First-principles data

- monoclinic Li$_{2}$InSbS$_{4}$ [P2/m, #10]: r²SCAN computed E$_{g}$ (direct) 1.74 eV, computed SOC-corrected band gap 0.88 eV
- UFe₄P₁₂ [Im3̄, no. 204]: HSE06 computed E$_{g}$ (direct) 1.27 eV [measured: band gap = 0.05 eV (filled skutterudite, single crystal, transport gap from exp(Eg/2kT) fit, resistivity vs temperature)]
- MgAl2Te4 [I-4]: HSE06 computed E$_{g}$ (direct) 2.98 eV
- ZnTcF6 [R-3]: HSE06 computed E$_{g}$ (direct) 5.09 eV
- orthorhombic Na$_{2}$MgTeS$_{4}$ [Imma, #74]: HSE06 computed E$_{g}$ (direct) 1.71 eV, computed SOC-corrected band gap 1.04 eV, computed min. direct gap (incl. SOC) 1.65 eV
- hexagonal Co$_{3}$SnO$_{8}$ (cobalt tin oxide) [P6$_{3}$mc, #186]: HSE06 computed E$_{g}$ (direct) 2.57 eV, computed SOC-corrected band gap 2.52 eV
- Al(TeO3)F [P21/c]: HSE06 computed E$_{g}$ (direct) 5.48 eV, computed SOC-corrected band gap 5.36 eV, computed min. direct gap (incl. SOC) 5.38 eV
- Na2YMoO4(PO4) [Ibca]: HSE06 computed E$_{g}$ (direct) 5.76 eV, computed SOC-corrected band gap 5.76 eV
- triclinic AuInTe$_{2}$ (gold indium telluride) [P$\bar{1}$, #2]: HSE06 computed E$_{g}$ (direct) 1.19 eV, computed SOC-corrected band gap 0.67 eV, computed min. direct gap (incl. SOC) 1.13 eV
- triclinic AgC$_{4}$NH$_{3}$I [P$\bar{1}$, #2]: HSE06 computed E$_{g}$ (direct) 2.85 eV, computed SOC-corrected band gap 2.43 eV, computed min. direct gap (incl. SOC) 2.70 eV [measured: optical gap = 2.92 eV (powder, diffuse reflectance)]
- rhombohedral CsYTe$_{3}$O$_{8}$ [R$\bar{3}$, #148], on the r2SCAN structure: G₀W₀@r2SCAN computed E$_{g}$ (direct) 5.39 eV
- MgIn2Te4 [I-4]: HSE06 computed E$_{g}$ (direct) 2.03 eV